Calculated properties

DFT (r2SCAN) predicts that Sb$_{3}$O$_{4}$F (P2/c) has a calculated energy band gap of 3.04 eV.

r2SCAN+rVV10 predicts that C$_{26}$H$_{32}$N$_{10}$NiS$_{2}$ (P$\bar{1}$) has an average Ni Bader charge of 1.32 e, an average C Bader charge of 0.35 e, an average N Bader charge of -1.34 e, an average H Bader charge of 0.08 e and an average S Bader charge of 0.11 e.

DFT (r2SCAN) predicts that SnZnLa (P6$_{3}$/mmc) has a g(E$_{F}$) of 0.15 per eV per atom.

DFT (r2SCAN) predicts that Ag$_{2}$Ba$_{5}$F$_{12}$ (C2/m) has a D$_{calc}$ of 4.96 g/cm^3.

DFT (r2SCAN) gives In$_{9}$Pd$_{4}$Mg$_{11}$ (Cmmm) an enthalpy of formation of -0.35 eV atom⁻¹.

r2SCAN+rVV10 predicts that NpLi$_{2}$Br$_{6}$ (P$\bar{3}$1m) has a magnitude of the spin contribution to the neptunium magnetic moment in the presence of SOC of 2.82 μB and a total spin moment (SOC included) of 2.88 μB per formula unit.

DFT (r2SCAN) predicts that TaRuCoAl (P4mm) has an electronic DOS in a window of about ±0.2 eV centered on the Fermi energy of 0.503 states/eV per atom, a ⟨v$_{F}$⟩ of 3.151 10⁵ m/s, an unscreened plasma energy averaged over polarisation directions of 3.590 eV, a bare in-plane plasma frequency ω$_{p}$,ab of 4.216 eV, a direction-averaged resistivity scaling figure of merit (ρ$_{0λ}$) of 15.08 10⁻¹⁶ Ω m² and a basal-plane ρλ of 10.93 10⁻¹⁶ Ω m².

DFT (r2SCAN) gives dilute-limit Mn incorporation in theta-TaN (remark: it replaces Ta) a solution energy referenced to the solute chemical potential at saturation of 0.70 eV, a volume change of -2.1 Å³ per solute atom and a magnetic moment of the solute atom of 3.3 μB.

r2SCAN+rVV10 predicts that CsSbCl$_{6}$ (C2/c) has a convex hull distance ΔE$_{hull}$ of 0.0 meV atom⁻¹, an atomisation energy per atom of 2.83 eV atom⁻¹, a D$_{calc}$ of 3.36 g/cm^3 and a spin-orbit-corrected formation energy per atom of -1.391 eV atom⁻¹.

DFT (r2SCAN) gives BiLaF$_{6}$ (Amm2) a r2SCAN band gap without spin-orbit coupling of 5.62 eV.

DFT (r2SCAN) gives BaB$_{2}$S$_{6}$ (Cmce) (T = 300 K) a lattice thermal conductivity along the a axis of 2.8 W m⁻¹ K⁻¹, a b-direction phonon thermal conductivity k$_{ph}$ of 2.4 W m⁻¹ K⁻¹ and a κ$_{lat}$ (c axis) of 0.79 W m⁻¹ K⁻¹.

BEEF-vdW predicts that the RhRuTaGe (100) surface (I$\bar{4}$m2) (8.0 Å thick) (remark: doubtful: it includes the strain energy of another functional's geometry) has an E$_{surf}$ of 2.24 J/m².

DFT (r2SCAN) gives Ni$_{6}$YSi$_{4}$ (P$\bar{6}$m2) a bulk modulus B of 186 GPa.

r2SCAN+rVV10 gives Ca2Mn2Si2C (I4/mmm) a Ca-site V$_{zz}$ of -1.41 ×10²¹ V/m², a η of the EFG at Ca of 0.00, a magnitude of e²qQ/h at the Ca site of 1.39 MHz, a highest Ca NQR frequency of 0.297 MHz, a Mn-site V$_{zz}$ of -6.51 ×10²¹ V/m² and a η of the EFG at Mn of 0.29.

r2SCAN+rVV10 predicts that YbCaAsBr (R3m) has an enthalpy of formation of -1.76 eV atom⁻¹.

r2SCAN+rVV10 gives YbO$_{2}$H$_{2}$Cl (Pnma) a 5d orbital population per Yb atom (occupied states) of 1.2, a barycentre of the filled part of the Yb 5d band referenced to the valence band edge E$_{v}$ of -3.11 eV, a 4f orbital population per Yb atom (occupied states) of 13, a barycentre of the filled part of the Yb 4f band referenced to the valence band edge E$_{v}$ of -1.51 eV, a 2p orbital population per O atom (occupied states) of 5.0 and a barycentre of the filled part of the O 2p band referenced to the valence band edge E$_{v}$ of -3.05 eV.

r2SCAN+rVV10 gives Sn$_{2}$Ba$_{3}$O$_{7}$ (Cmmm) a convex hull distance ΔE$_{hull}$ of 81 meV atom⁻¹, an atomisation energy per atom of 5.36 eV atom⁻¹, a D$_{calc}$ of 6.86 g/cm^3 and a spin-orbit-corrected formation energy per atom of -2.557 eV atom⁻¹.

RPBE gives scheelite YLiF$_{4}$ a cell volume per atom of 12.9 Å³ per atom. As measured, it has a volume of 11.93 Å³/atom (diffraction).

DFT (r2SCAN) gives Al$_{2}$BaSi$_{2}$O$_{8}$ (C2/c) (T = 600 K) a median mean free path of heat-carrying phonons of 1.8 nm, a thermal-conductivity-weighted median phonon group velocity of 2.2 km/s and a median relaxation time of heat-carrying phonons of 1.2 ps.

DFT (r2SCAN) gives the Pd$_{2}$NpSi$_{2}$ (101) surface (I4/mmm) (a half layer of Np termination above Pd) an electron work function of 3.24 eV.

r2SCAN+U gives CoSn(BO3)2 (R-3) a convex hull distance ΔE$_{hull}$ of 0.0 meV atom⁻¹, a D$_{calc}$ of 5.08 g/cm^3 and a spin-orbit-corrected formation energy per atom of -2.213 eV atom⁻¹.

DFT (r2SCAN) gives monoclinic CoCe2Ge (No. 11) a Bader volume averaged over Ce sites of 23.1 Å3, a Bader volume averaged over Co sites of 17.8 Å3 and a Bader volume averaged over Ge sites of 24.8 Å3.

r2SCAN with HSE06 band edges predicts that antisite La on the Sc sublattice in AlScLa$_{2}$O$_{6}$ (P2$_{1}$/c) (Δμ at the growth limit of lowest defect ΔH$_{f}$) (remark: further charges may be stable) has a formation energy in the +2 charge state with the Fermi level at the valence band maximum of 2.12 eV, a formation energy in the +1 charge state with the Fermi level at the valence band maximum of 1.88 eV and a formation energy in the 0 charge state with the Fermi level at the valence band maximum of 2.68 eV.

DFT (r2SCAN) predicts that ZnMg$_{5}$Sb$_{4}$ (P3m1) has a net magnetization of 0.00 μB per atom.

DFT (r2SCAN) predicts that TeO$_{3}$ (Pnma) (T = 300 K) has a lattice thermal conductivity along the a axis of 42 W m⁻¹ K⁻¹, a b-direction phonon thermal conductivity k$_{ph}$ of 41 W m⁻¹ K⁻¹ and a κ$_{lat}$ (c axis) of 40 W m⁻¹ K⁻¹.

SG4 gives La$_{3}$O$_{4}$I (P4/mmm) an elastic tensor component C$_{33}$ of 64.80 GPa, an elastic tensor component C$_{44}$ of 15.08 GPa, an isotropic Poisson ratio (VRH) of 0.275, a v$_{L}$ (polycrystal) of 3.950 km/s, a polycrystalline transverse sound velocity of 2.201 km/s and a Debye temperature from elastic constants of 268.0 K.

DFT (r2SCAN) gives tetragonal Ni2ErGe2 (No. 139) a cell volume per atom of 15.6 Å³ per atom.

DFT (r2SCAN) predicts that PtTa$_{6}$Sb (Pm$\bar{3}$) has a total spin moment (SOC included) of 0.68 μB per formula unit.

DFT (r2SCAN) gives Sn3As2Se6 (P-3) (remark: doubtful: the gap is so narrow that the bands may be crossed or inverted) a calculated lowest direct bandgap of 0.536 eV.

DFT (r2SCAN) predicts that InGaS2 (P3m1) (remark: doubtful: it includes the strain energy of another functional's geometry) has an enthalpy of formation of -0.71 eV atom⁻¹.

r2SCAN+rVV10 gives Hg$_{5}$At$_{2}$ (C2/m) a 5d orbital population per Hg atom (occupied states) of 10, a barycentre of the filled part of the Hg 5d band referenced to the valence band edge E$_{v}$ of -6.01 eV, a 6p orbital population per At atom (occupied states) of 5.5 and a barycentre of the filled part of the At 6p band referenced to the valence band edge E$_{v}$ of -1.88 eV.

r2SCAN with HSE06's shift gives amorphous Zn63Hf28Ga9 oxide (remark: a learned potential made the glass) a refractive index at a wavelength of 633 nm of 2.005.